{"compound": "Li2CuBi", "space_group": "F-43m", "method": "r²SCAN", "average volume per atom [Å^3/atom]": 17}
{"compound": "L12 Pt3Ag", "space_group": "Pm-3m", "system": "+2.4% biaxial strain in the (001) plane", "method": "vdW-DF3-opt2", "average volume per atom [Å^3/atom]": 16, "measured": "unstrained Pt3Ag (Pm-3m): volume 14.83 Å³/atom (diffraction)"}
{"compound": "Cu2SnSSe2", "space_group": "Cmc2_1, No. 36", "method": "r2SCAN+D3(BJ)-ATM", "average volume per atom [Å^3/atom]": 22}
{"compound": "Na3FeO4", "space_group": "I4/mmm, No. 139", "method": "GGA-PBEsol", "remark": "not the ground state", "average volume per atom [Å^3/atom]": 13}
{"compound": "Au4Ge4BiSb3", "space_group": "P3m1", "method": "HSE", "average volume per atom [Å^3/atom]": 22}
{"compound": "Ba3Mn4Hg2As4", "space_group": "P-3m1, No. 164", "method": "r²SCAN", "average volume per atom [Å^3/atom]": 27}
{"compound": "La18Ni12O41", "space_group": "Cm", "method": "r2SCAN+U", "average volume per atom [Å^3/atom]": 13}
{"compound": "CuCo2Ni", "space_group": "I-4m2, No. 119", "method": "PET-OMat-S (machine-learned potential)", "average volume per atom [Å^3/atom]": 11}
{"compound": "Hf3Si", "space_group": "Pm-3m, No. 221", "method": "r²SCAN", "average volume per atom [Å^3/atom]": 19}
{"compound": "N2SeS2O2", "space_group": "C2/c", "system": "at 2 GPa", "method": "PET-OMat-S+D3(BJ) (machine-learned potential)", "average volume per atom [Å^3/atom]": 15}
{"compound": "Mn2CoAuSb2", "space_group": "P-4m2, No. 115", "method": "LDA", "average volume per atom [Å^3/atom]": 18}
{"compound": "BaMgCu", "space_group": "P4/nmm, No. 129", "method": "PET-OMAD-S (machine-learned potential)", "average volume per atom [Å^3/atom]": 30}
{"compound": "NaCo2O4", "space_group": "R-3m, No. 166", "method": "r²SCAN", "average volume per atom [Å^3/atom]": 11}
{"compound": "SrAg5Zn2", "space_group": "Immm", "method": "r²SCAN", "average volume per atom [Å^3/atom]": 20}
{"compound": "Rh8Ir", "space_group": "I4/mmm, No. 139", "method": "r²SCAN", "average volume per atom [Å^3/atom]": 14}
{"compound": "C6H12PN3", "space_group": "R3m, No. 160", "method": "r²SCAN", "average volume per atom [Å^3/atom]": 9, "measured": "volume 8.50 Å³/atom (diffraction)"}
{"compound": "Lu3CuO5", "space_group": "P-3c1, No. 165", "method": "r²SCAN", "average volume per atom [Å^3/atom]": 13}
{"compound": "V4W2C3As3", "space_group": "C2/c, No. 15", "method": "r²SCAN", "average volume per atom [Å^3/atom]": 12}
{"compound": "KLiHgTe2", "space_group": "I-4m2, No. 119", "method": "r2SCAN+rVV10", "average volume per atom [Å^3/atom]": 30}
{"compound": "AgCuZnSiS4", "space_group": "I-4, No. 82", "method": "HSE", "average volume per atom [Å^3/atom]": 20}
{"compound": "Sc2TeS2", "space_group": "Cc, No. 9", "method": "PET-OMAD-S (machine-learned potential)", "average volume per atom [Å^3/atom]": 23}
{"compound": "Mo2Ni3Au3", "space_group": "Pmmn, No. 59", "method": "GGA-PBEsol", "average volume per atom [Å^3/atom]": 14}
{"compound": "CrMnF6", "space_group": "R-3, No. 148", "method": "SevenNet-0 (machine-learned potential)", "average volume per atom [Å^3/atom]": 13}
{"compound": "Sn4SSe2Te", "space_group": "Pmm2, No. 25", "method": "optB86b-vdW", "average volume per atom [Å^3/atom]": 28}